DFT results

Q: What does r²SCAN+U give for Ba2NiRuO6 [Fm-3m] (remark: metallic, and in good metals electrons carry most of the heat)?
A: The Pugh's ratio B/G is 2.02, the longitudinal elastic wave velocity (v$_{l}$) is 5.90 km/s, the transverse wave speed c$_{T}$ is 3.22 km/s, the mean sound speed is 3.59 km/s, the Debye temperature (Θ$_{D}$) is 456 K and the minimum lattice thermal conductivity κ$_{min}$ is 1.2 W/mK.

Task: estimate the r²SCAN+SOC result for electrons as charge carriers in Sr$_{2}$Sb$_{2}$O$_{2}$Se$_{3}$ [No. 12] (remark: The undoped crystal's own electrons and holes change the coefficient by 10 μV/K or more up to 10¹⁸ per cm³ at 900 K, and the second set's often at heavier doping and lower temperature too. Those values hang on the gap, and on giving electrons and holes the same relaxation time. r2SCAN usually makes a gap too narrow. HSE06 gives these bands a gap of 1.12 eV).
Answer: Seebeck coefficient at 300 K and a carrier concentration of 1e+18 cm⁻³ -474 μV/K, Seebeck coefficient at 300 K and a carrier concentration of 1e+19 cm⁻³ -284 μV/K, Seebeck coefficient at 300 K and a carrier concentration of 1e+20 cm⁻³ -130 μV/K and Seebeck coefficient at 300 K and a carrier concentration of 1e+21 cm⁻³ -39 μV/K

Task: estimate the r²SCAN with HSE06 band edges result for a Ca-site vacancy (VCa) in K2NiF4-type Ca$_{2}$SiO$_{4}$ [No. 139].
Answer: ZPL energy for electron capture by the -1 charge state 4.76 eV, structural relaxation energy after a defect of charge -1 captures an electron 1.31 eV, mean phonon energy E$_{ph}$ for capture of an electron by the -1 charge state 69 meV, lower bound on the Huang–Rhys factor S for electron capture in charge state -1 18.9, classical barrier for nonradiative electron capture in the -1 charge state 2.27 eV and emission peak energy for radiative electron capture in charge state -1 3.45 eV

Task: estimate the r²SCAN result for V2Pt [Fmmm].
Answer: electric field gradient V$_{zz}$ at V -0.20 ×10²¹ V/m², V quadrupolar coupling magnitude 0.253 MHz and highest nuclear quadrupole resonance frequency of vanadium 0.054 MHz

Q: What does r²SCAN give for Pd12Cu3Sn [P4/mmm]?
A: The real part ε$_{1}$ of the complex permittivity for 633 nm light is -12 and the imaginary part of the relative permittivity at 633 nm is 18.

Task: estimate the r²SCAN+U result for double perovskite Ba2MnWO6 [Fm-3m].
Answer: E$_{hull}$ 0.0 meV per atom and density 7.28 g/cm^3

Q: What does r²SCAN give for Ca$_{3}$ZnTaNbO$_{9}$ [No. 156]?
A: The m$_{e}$* is 1.85 mₑ.

Task: estimate the HSE result for KCoNpN$_{3}$ [No. 2].
Answer: theoretical E$_{gap}$ 0.56 eV

Task: estimate the GGA-PBEsol result for Ni3Rh5 [Cmmm].
Answer: maximum on-site magnetic moment 0.60 Bohr magnetons, μ$_{0M}$ 0.33 T, magnitude of the spin polarisation P at the Fermi energy 0.00 % and energy of the lowest non-ferromagnetic order relative to the ferromagnetic state 7 meV per magnetic atom

Q: What does MACE-MPA-0 (machine-learned potential) give for NbRu [No. 63]?
A: The cell volume per atom is 16.4 Å3/atom.
Measurements on NbRu (P4/mmm) find a volume of 15.21 Å³/atom (diffraction).

Task: estimate the r²SCAN result for Ca$_{2}$Pt$_{4}$Al$_{3}$ [No. 64].
Answer: density of states at the Fermi energy 0.34 per eV per atom

Task: estimate the DFT-LDA result for LaCuAl$_{2}$Ga [No. 107].
Answer: theoretical E$_{gap}$ 0.00 eV